First-principles data

WC-type MoP(10-10)/cubic In2O3(100) interface by r2SCAN+rVV10 (remark: this method failed a lab check: work of separation) => interface separation energy 1.35 J m-2
I-42d AgInTe2(001) on P21/c Ag2SiS3(001) by r2SCAN+rVV10 => interface separation energy 0.373 J m-2, smallest cross-interface atomic separation 2.55 Å, interfacial dipole shift 0.358 eV
CaLa2Cr2Ti2O12 (C2) by r2SCAN+U => Vzz at the Ca nucleus 1.01 ×10²¹ V/m², EFG asymmetry parameter η at the Ca site 0.61, Ca quadrupolar coupling magnitude 1.00 MHz, highest-frequency Ca NQR line 0.206 MHz, Vzz at the Cr nucleus -7.31 ×10²¹ V/m², EFG asymmetry parameter η at the Cr site 0.14
La3Cu3Al (Cmcm) by r2SCAN => Re(ε) at 633 nm -9.1, imaginary part of the dielectric constant at a wavelength of 633 nm 19
MnPdO4 (P21/c) by r2SCAN+U => magnetization M 0.00 μB per atom
MgHfZnIn (Pmmm) by r2SCAN => mean Bader basin volume V_Bader of Mg 6.3 Å3, mean Bader basin volume V_Bader of Hf 19.5 Å3, mean Bader basin volume V_Bader of Zn 22.5 Å3, mean Bader basin volume V_Bader of In 28.4 Å3
ScTiCu4Al2 (I41/amd) by r2SCAN => (ρλ)_max (worst transport axis) 18.5 ×10⁻¹⁶ Ω m²
RaLa2ZnO5 (I4/mcm) by HSE06 => calculated minimum direct band gap 4.93 eV, calculated band gap including spin-orbit coupling 4.59 eV, calculated lowest direct energy gap with spin–orbit effects 4.91 eV
HfFe2In (P4/mmm) by r2SCAN (remark: doubtful) => mean atomic volume 16.5 Å³ per atom
TlHF3 (C2/c) by r2SCAN => Vzz at the H nucleus 1.31 ×10²¹ V/m², EFG asymmetry parameter η at the H site 0.05, H quadrupolar coupling magnitude 0.091 MHz, highest-frequency H NQR line 0.069 MHz
BaZn2InSn (P4/nmm) by r2SCAN => mean Bader basin volume V_Bader of Ba 27.6 Å3, mean Bader basin volume V_Bader of Zn 20.2 Å3, mean Bader basin volume V_Bader of In 27.8 Å3, mean Bader basin volume V_Bader of Sn 31.0 Å3
RbFe3(SeO4)2(OH)6 (R-3m) by r2SCAN+U => Curie–Weiss temperature -435 K
CaPdRhGe2 (I-4m2) by HSE06 => calculated band gap Eg 0.00 eV
Nb3CrC2N2 (P3m1) by PET-OMat-S (machine-learned potential) => enthalpy of formation -0.56 eV per atom
CoRu7 (P-6m2), neutral Ru vacancy, site 3k at 0.84 0.16 0.5, Ru-rich by r2SCAN => unrelaxed defect formation energy 2.46 eV, total moment difference (final − initial) 0.3 μ_B
Nb5S6F6 (C2/c) by r2SCAN+rVV10 (remark: the magnetic order is undecided) => magnetization M 0.06 μB per atom
Na3Sc2NpSe6 (C2/m) by r2SCAN shifted to the HSE06 gap => calculated optical absorption onset relative to Eg 0.11 eV, direct absorption onset at α = 10 μm⁻¹ 2.17 eV, absorption coefficient at 589 nm from direct transitions 6.5 per μm, maximum theoretical PV efficiency for a 0.5-micrometer-thick absorber (direct absorption only) 23.8 %
HfNiP (P-6m2) by r2SCAN-L => mean atomic volume 14.4 Å³ per atom
InSnP14 (Pnma) by r2SCAN => mean Bader charge on indium atoms 0.89 e, mean Bader charge on tin atoms 0.81 e, mean Bader charge on phosphorus atoms -0.12 e
BaCeO3 (Imma) by r2SCAN => single-crystal elastic constant C11 183 GPa, single-crystal elastic constant C12 68.1 GPa, single-crystal elastic constant C13 89.8 GPa, single-crystal elastic constant C22 189 GPa, single-crystal elastic constant C23 88.1 GPa, single-crystal elastic constant C33 222 GPa
MnP-type PtGe by r2SCAN (remark: metallic, and in good metals electrons carry most of the heat) => Wiedemann–Franz electronic thermal conductivity at 300 K 33 W/(m·K), ratio of bulk modulus to shear modulus 2.55, longitudinal sound velocity 4.25 km/s, transverse speed of sound 2.16 km/s, average sound velocity 2.42 km/s, Debye temp. 283 K, minimum lattice thermal conductivity 0.74 W/(m·K); vs measured: Debye temperature = 274 K (orthorhombic MnP-type, ceramic, calorimetric, low-temperature specific heat fit below 6 K)
Mn3OF5 (C2/m) by r2SCAN+U => root-mean-square displacement of Mn along one axis at 0 K 0.043 Å, root-mean-square displacement of O along one axis at 0 K 0.060 Å, root-mean-square displacement of F along one axis at 0 K 0.065 Å
Al2O3, interstitial lithium diffusion, corundum, charge state +1 by HSE06 (remark: this method missed its lab check) => migration energy barrier Em within the (0 0 1) plane 2.50 eV
HfPd2Zn (P63/mmc) by HSE06 (remark: doubtful: it includes the strain energy of another functional's geometry) => enthalpy of formation -0.76 eV per atom